Calculated properties

HgCd2S3 (Cmc2_1) by DFT-r2SCAN => D_calc 5.64 g/cm3, decomposition energy (negative if stable) 13 meV/atom, cohesion energy 2.52 eV atom⁻¹
sulvanite-type Cu3TaS4 (P-43m), interstitial S by r2SCAN with HSE06 band edges => full width at half maximum of the emission band at 300 K for electron capture at charge +1 0.22 eV
Ag2HgSnSe2S2 (Fmm2), electrons by HSE06 with spin–orbit coupling => S at carrier concentration 1e+18 cm⁻³ and T = 600 K -293 uV/K, S at carrier concentration 1e+19 cm⁻³ and T = 600 K -128 uV/K, S at carrier concentration 1e+20 cm⁻³ and T = 600 K -44 uV/K
HgBeS2 (Pna2_1), H in an interstitial position, in the growth environment that most promotes this defect by r2SCAN with HSE06 band edges (remark: further charges may be stable) => formation energy for EF in the middle of the band gap 1.24 eV
Nb2CAs MAX phase by DFT-r2SCAN => vL 7.03 km s⁻¹, transverse acoustic velocity 4.06 km s⁻¹, characteristic Debye temperature Θ 549 K [lab value: Debye temperature 520 K (211 MAX phase, calorimetric)]
Ga3AlN4 (P-43m), holes in the valence band by r2SCAN with spin–orbit coupling => S at carrier concentration 1e+18 cm⁻³ and T = 600 K 757 uV/K, S at carrier concentration 1e+19 cm⁻³ and T = 600 K 558 uV/K, S at carrier concentration 1e+20 cm⁻³ and T = 600 K 361 uV/K, S at carrier concentration 1e+21 cm⁻³ and T = 600 K 172 uV/K
BaAg3In, (100)-oriented slab, thickness ≈ 8 Å by HSEsol+SOC => computed band-gap energy 0.0 eV
LuFe2Si2 (I4/mmm), (101) facet, terminated by half a plane of Lu, with Fe beneath by DFT-r2SCAN => Lu surface-atom displacement along the outward normal, referenced to the slab center -0.29 Å
AgAlTe2 (Pmn2_1), biaxial ε∥ = +1.6%, (100) plane by DFT (LDA) => atomic volume 30 Å^3/atom [lab value: unstrained AgAlTe2 (I-42d): volume 29.31 Å³/atom (diffraction)]
Mn2GeSe4 (I-4) by r2SCAN+rVV10 => computed band-gap energy 1.3 eV
Ca3Al3SbSi2O14 (P321), at a temperature of 600 K by DFT-r2SCAN => a-axis lattice thermal conductivity 1.5 W m-1 K-1, κL along b 1.5 W m-1 K-1, lattice thermal conductivity along [001] 1.7 W m-1 K-1
MnCo2Ru (P4/mmm) by DFT-r2SCAN => average interband contribution to Im(ε) in the 800–2500 nm range 43
Ta2TiSiC4 (P3m1), Sc substituting for Ta (site 1 of 2), 1 in 8 by r2SCAN+SOC => N(E) within ~0.4 eV of EF 0.264 states/eV per atom
C13H14N6O6 (P-1) by r2SCAN+rVV10 => ΔE_hull 183 meV/atom, cohesion energy 4.96 eV atom⁻¹, D_calc 1.68 g/cm3
Ru3P2 (P-3m1) by DFT-r2SCAN => P-site Vzz 3.05 ×10²¹ V/m², asymmetry parameter η of the P EFG tensor 0.00
Y3AuIn3 (C2/m) by DFT-r2SCAN => orbital-resolved DOS at EF for Y 4d (eV⁻¹ per Y atom) 0.74, orbital-resolved DOS at EF for Au 5d (eV⁻¹ per Au atom) 0.077, orbital-resolved DOS at EF for In 5s (eV⁻¹ per In atom) 0.018, orbital-resolved DOS at EF for In 5p (eV⁻¹ per In atom) 0.26